Computed values

Calculations on La3Mg7Sn4 in C2/m with r2SCAN yield an energy of formation of -0.52 eV per atom.
Calculations on YSc3C2Se2 in P3m1 with LDA (remark: doubtful: it includes the strain energy of another functional's geometry) yield an energy of formation of -1.25 eV per atom.
As measured, O4PbSr2 (Pbam) has a formation enthalpy of -1565 kJ/mol (powder, 298.15 K, isoperibol solution calorimetry in 6M HCl). Calculations on O$_4$PbSr$_2$ in P2$_1$/m with r2SCAN+rVV10 yield an energy of formation of -2.11 eV per atom.
With r2SCAN, we obtain for SiGe in I-4m2 an energy of formation of 0.45 eV per atom.
With r2SCAN, we obtain for Ge2BiGaTe5 in Cm an energy of formation of -0.10 eV per atom.
With LDA, we obtain for LaNiO3 in R-3c (remark: doubtful: it includes the strain energy of another functional's geometry) an energy of formation of -2.54 eV per atom.
With r2SCAN, we obtain for MnRh2Al8 in Immm an energy of formation of -0.56 eV per atom.
Calculations on MgPdAgSn in F-43m with r2SCAN yield an energy of formation of -0.37 eV per atom.
As measured, SiZr (phase not stated) has a formation enthalpy of -155 kJ/mol (298 K). Calculations on SiZr in Fm-3m with LAK (remark: doubtful: it includes the strain energy of another functional's geometry) yield an energy of formation of -0.66 eV per atom.
Calculations on La$_3$Si$_4$ in Immm with r2SCAN yield an energy of formation of -0.78 eV per atom.
Calculations on CaPb$_2$S$_3$ in P-3m1 with r2SCAN yield an energy of formation of -1.27 eV per atom.
Calculations on CuHg2AlSe4 in I-4 with HSE06 yield an energy of formation of -0.56 eV per atom.